Calculated properties

compound; space group; case; method; remark; result; experiment
BaCaAl; I4mm; Ca 2p3/2 core level; HSE06; -; EB referred to the Fermi level 345.34 eV; -
Ca₂Ag₃Cl₈; C2/m, monoclinic; -; r2SCAN+rVV10; -; conduction-band effective mass 4.90 m₀; -
MgMnCr₄Se₈; F4̄3m, cubic; at 300 kelvin; r2SCAN; -; "cubic anharmonicity of the forces at classical thermal amplitudes as a percentage of the harmonic term 17; percent 4-phonon contribution to τ⁻¹ of heat-carrying phonons 5; coherences' conductivity κC as a percentage of total lattice thermal conductivity 2"; -
Pd₅CuAg₂; I4/mmm, tetragonal; -; r2SCAN; -; "interband part of Im ε(ω) at a photon energy of 0.5 eV 51; interband part of Im ε(ω) at a photon energy of 0.75 eV 43; interband part of Im ε(ω) at a photon energy of 1 eV 32; interband part of Im ε(ω) at a photon energy of 1.25 eV 25; interband part of Im ε(ω) at a photon energy of 1.5 eV 19; interband part of Im ε(ω) at a photon energy of 2 eV 14"; -
TaNbCo6Al4; I4/mmm; -2.25% biaxial strain in the (001) plane; PBEsol; -; lowest zone-center optical phonon frequency (negative if imaginary) 105.3 cm⁻¹; -
Cs₂La₂CeO₆; C2/m, monoclinic; -; r2SCAN; -; volume per atom 22.4 Å^3/atom; -
V₅Si₃ (110)/Cu (111), coincidence cell 3; -; -; r2SCAN+rVV10; -; "work of separation per unit area 3.50 J/m^2; minimum atom–atom distance between film and substrate 2.28 Å; ΔΦ (V₅Si₃ relative to Cu) -0.653 eV"; -
ZrIrGe; Pnma, orthorhombic; -; r2SCAN; metallic, and in good metals electrons carry most of the heat; "B/G 2.06; longitudinal speed of sound 5.30 km s⁻¹; shear sound velocity 2.88 km s⁻¹; average sound speed v_avg 3.21 km s⁻¹; θD 373 K; minimum lattice thermal conductivity κ_min 0.94 W/m-K"; Debye temperature 374 K (polycrystal, calorimetric, T^3 term of low-temperature specific heat)
Al₂GeS; I4̄2d, tetragonal; -; PET-OMat-S (machine-learned potential); -; volume per atom 22.4 Å^3/atom; -
NbMo₃Co₃; P6̄m2, hexagonal; -1.5% strain applied along the [112̄0] axis; PET-OMat-S (machine-learned potential); -; "E(ε) − E(0) 3.176 meV per atom; axial stress under uniaxial loading (tensile positive) -5.005 GPa"; -
Hf₄N₃; R3m, rhombohedral; -; r2SCAN+rVV10; -; ΔHf -1.72 eV atom⁻¹; -
RuPtAl₂; P4/mmm, tetragonal; P4/mmm configuration, 67% heteroatomic pairs; r2SCAN; -; volume per atom 13.6 Å^3/atom; -
Ca₃GaN₃; Cmcm, orthorhombic; -; r2SCAN; -; "N a-axis RMS displacement at 298 K 0.085 Å; root-mean-square displacement of nitrogen atoms along b at 298 K 0.087 Å; root-mean-square displacement of nitrogen along the c axis at 298 K 0.090 Å"; -
TaO2; P-3m1; -; SCAN+rVV10; -; volume per atom 12.3 Å^3/atom; TaO2 (I41/a): volume 11.31 Å³/atom (diffraction)
Dy/3C-SiC (110) stack; -; -; r2SCAN with HSE06 band edges; "this method failed its lab check; 4f levels left out"; "ΦBn 0.73 eV; ΦBp 1.49 eV"; -
CsGdSe4; P4/nbm; -; r2SCAN+rVV10; -; ΔHf -1.37 eV atom⁻¹; -
LaRhIrGa₂; I4̄m2, tetragonal; -; r2SCAN; -; "number of 5d electrons per lanthanum atom in filled states 2.0; occupied La 5d band centre relative to EF -2.77 eV; number of 4f electrons per lanthanum atom in filled states 0.2; occupied La 4f band centre relative to EF -1.98 eV; number of 4d electrons per rhodium atom in filled states 8.3; occupied Rh 4d band centre relative to EF -2.52 eV"; -
CaAs₂S₄; R3̄m, rhombohedral; -; SevenNet-l3i5+D3(BJ) (machine-learned potential); -; "GH 21.24 GPa; Young's modulus (Voigt–Reuss–Hill average) 55.85 GPa; elastic modulus C11 95.91 GPa; elastic modulus C12 50.11 GPa; elastic modulus C13 31.65 GPa; elastic modulus C33 57.37 GPa"; -
SrRh₂(SeO₃)₄; P2/m, monoclinic; conduction-band electrons; HSE06 + spin-orbit coupling; -; "maximum PF/τ at 300 K 19 ×10¹⁰ W/(m K² s); maximum PF/τ at 600 K 37 ×10¹⁰ W/(m K² s); maximum PF/τ at 900 K 44 ×10¹⁰ W/(m K² s)"; -
Sr₅Bi₂OTe; P4/mmm, tetragonal; at p = 3 GPa; r2SCAN; -; theoretical band gap Eg 1.05 eV; -
SrHg₃Ti₄O₁₂; Im3̄, cubic; -; r2SCAN; -; ΔHf -2.45 eV atom⁻¹; -
KCu(SO₄)₂; P1̄, triclinic; -; HSE06; -; theoretical band gap Eg 2.12 eV; -
TiCoRuZn; P4mm, tetragonal; -; r2SCAN; -; "Vzz(Ti) 1.66 ×10²¹ V/m²; titanium electric field gradient (EFG) asymmetry parameter 0.00; Ti NQCC (absolute value) 9.93 MHz; Ti NQR frequency ν_NQR (highest line) 2.13 MHz; Vzz(Co) -1.81 ×10²¹ V/m²; cobalt electric field gradient (EFG) asymmetry parameter 0.00"; -
ordered Hf₀.₅Ti₀.₅Si₀.₅Ge₀.₅; P2₁/m, monoclinic; -; r2SCAN; -; "d_min(Si–first shell) 2.400 Å; maximum distance from Si to its first-shell neighbors 2.818 Å"; -